HSE06 run on Sr2ScWS3O3 (Cm) finished: volume per atom = 17.8 A^3/atom
r2SCAN run on ordered Hf0.75Ti1.25C (R3m) finished: volume per atom = 14.6 A^3/atom
r2SCAN run on Sr2CrRuO6 (P63mc) finished: volume per atom = 12.3 A^3/atom
r2SCAN+rVV10 run on barium telluride (Immm) finished: volume per atom = 39.2 A^3/atom; vs experiment: BaTe (Fm-3m): volume 42.62 Å³/atom (diffraction)
r2SCAN run on Ti7TaC8 (Fm-3m) finished: volume per atom = 10.3 A^3/atom
WC run on SrMg3SnN4 (Cm) finished: volume per atom = 14.4 A^3/atom
PBEsol0+SOC run on ordered Cd0.8Hg0.2Se (R3m), under 4 GPa finished: volume per atom = 26.2 A^3/atom
r2SCAN run on Zr2TiO6 (P21/c) finished: volume per atom = 11.1 A^3/atom
r2SCAN+rVV10 run on MgHfN2 (R-3m) finished: volume per atom = 11.1 A^3/atom
r2SCAN run on BeF2 (I-42d) finished: volume per atom = 12.5 A^3/atom; vs experiment: BeF2 (P6222): volume 12.43 Å³/atom (diffraction)
LDA run on bct tin (I4/mmm) finished: volume per atom = 25.7 A^3/atom; vs experiment: volume 29.51 Å³/atom (diffraction)
SOGGA11 run on ScFeGe (I4/mmm), NM calculation finished: volume per atom = 17.1 A^3/atom